Computed values

## ScAl₃Se₆ [P-31c, No. 163]
r²SCAN results
V/N: 33.1 Å3/atom

## 1T-SnSe₂, As replacing Se (As_Se)
r2SCAN+rVV10 with HSE06 band edges results
0–0 transition energy for hole capture starting from charge state -1: 0.66 eV
reorganisation energy λ for hole capture by a centre of charge -1: 0.22 eV
average phonon energy for hole capture in charge state -1: 17 meV
Huang–Rhys factor (lower bound) for hole capture in the -1 charge state: 13.0
classical barrier ΔEb for non-radiative hole capture in the -1 charge state: 0.22 eV
luminescence band maximum for radiative capture of a hole by the defect with charge -1: 0.44 eV

## CsOsF₆ [R-3m, No. 166]
GGA-PBEsol results
lowest optical-branch frequency at the BZ center (negative for an imaginary mode): -25.68 cm-1

## CaGaTeO6 [P-31c]
r²SCAN results
O magnetic moment: 0.16 μB

## SrBiO3 [P21/c], +3% biaxial strain in the (010) plane
GGA-PBEsol results
CBM effective mass: 0.39 m_e

## Ba₃Lu₄O₉ [R32, No. 155]
r²SCAN results
V/N: 16.2 Å3/atom
experiment: Ba3Lu4O9 (R3): volume = 16.24 Å³/atom (diffraction)

## BaCa₄Mg [P4/mmm, No. 123]
r²SCAN results
Ba magnetic moment: 0.06 μB
Mg magnetic moment: -0.05 μB

## Ba₃SrS₄ [Cmmm, No. 65]
r2SCAN+rVV10 results
per-axis rms displacement of Ba atoms from equilibrium at 0 K: 0.039 Å
per-axis rms displacement of Sr atoms from equilibrium at 0 K: 0.044 Å
per-axis rms displacement of S atoms from equilibrium at 0 K: 0.056 Å

## BaSr₄Ti₅O₁₅ [P4/mmm, No. 123], vacant O site (Va_O), site 2h at 0.5 0.5 0.2
r2SCAN with HSE06 band edges results
remark: further charges may be stable; The perfect crystal gains by a distortion that a defect or a carrier set off in another calculation, so it is probably unstable at 0 K, and these numbers are for the undistorted form
(+2/+1) CTL above the VBM: 3.29 eV
(+2/+1) CTL below the CBM: 0.00 eV
(+1/0) CTL above the VBM: 3.29 eV
(+1/0) CTL below the CBM: 0.00 eV

## Au₃Bi₅Sb [P31m, No. 157]
HSE results
D(E) averaged from about 0.4 eV below to about 0.4 eV above EF: 0.440 states/eV per atom

## Na₂RhTeO₆ [R3, No. 146]
r2SCAN shifted to the HSE06 gap results
computed absorption edge offset above Eg: 0.00 eV
photon energy at which the direct absorption coefficient reaches 10 μm⁻¹: 2.11 eV
direct contribution to the absorption coefficient at 589 nm: 9.2 per μm
theoretical maximum power conversion efficiency of a 0.5 μm thick solar cell from direct absorption: 19.2 %

## AlIn₃N₂PAs [P1, No. 1], -1% uniaxial strain along [001]
r²SCAN results
strain energy per atom: 0.739 meV per atom
σ (uniaxial, tension positive): -1.239 GPa

## 1T-NbSe₂ [P-3m1, No. 164], +1.5% uniaxial strain along [1-100]
r2SCAN+D3(BJ) results
lowest optical-branch frequency at the BZ center (negative for an imaginary mode): 152.8 cm-1

## La₂Cu₂Si [C2/m, No. 12]
r²SCAN results
net magnetization: 0.025 T
P(EF): 11 %

## YO [P4/nmm]
r2SCAN+rVV10 results
V/N: 21.1 Å3/atom

## Pb₄Br₄I₃Cl [Cm, No. 8]
r2SCAN+rVV10 results
V/N: 38.1 Å3/atom